crystal & space group & expt. & theory & remark & result \\
\hline
MnF$_{4}$ & I4$_{1}$md & - & r2SCAN+SOC & - & manganese orbital moment m$_{orb}$ for S ∥ c -0.020 μ_B \\
Mg5AgGa4 & P4/mmm & - & r2SCAN & - & spectral width of the indefinite-permittivity range 0.00 eV; absorptive part ε$_{2}$ of the interband dielectric function averaged from 800 to 2500 nm 41 \\
C$_{18}$H$_{10}$F$_{2}$N$_{2}$O$_{4}$ & P2$_{1}$/c & volume = 10.41 Å³/atom (293 K, diffraction) & SCAN+rVV10 & - & volume 9.2 Å³/atom \\
orthorhombic antimony trisulfide (100) on top of orthorhombic phosphorus(010) & - & - & r2SCAN+rVV10 with HSE06 band edges & - & VBO (Sb$_{2}$S$_{3}$ relative to P) -1.22 eV; CBO (Sb$_{2}$S$_{3}$ relative to P) 0.17 eV \\
Pd2VSe4 & C2/m & - & r2SCAN & elastically unstable & density 7.08 g/cm³ \\
ordered HfTe$_{1.5}$Se$_{0.5}$ & Cm & - & PBEsol & doubtful: it includes the strain energy of another functional's geometry & E$_{f}$ -0.93 eV per atom \\
CaMgPd2Ga2 & P-3m1 & - & r2SCAN & - & interband contribution to ε$_{2}$ at 0.5 eV 38; interband contribution to ε$_{2}$ at 0.75 eV 35; interband contribution to ε$_{2}$ at 1 eV 29; interband contribution to ε$_{2}$ at 1.25 eV 14; interband contribution to ε$_{2}$ at 1.5 eV 13; interband contribution to ε$_{2}$ at 2 eV 10 \\
α-Ga2O3 & R-3c & Ga2O3 (C2/m): volume = 10.44 Å³/atom (273 K, diffraction) & r2SCAN & - & volume 9.6 Å³/atom \\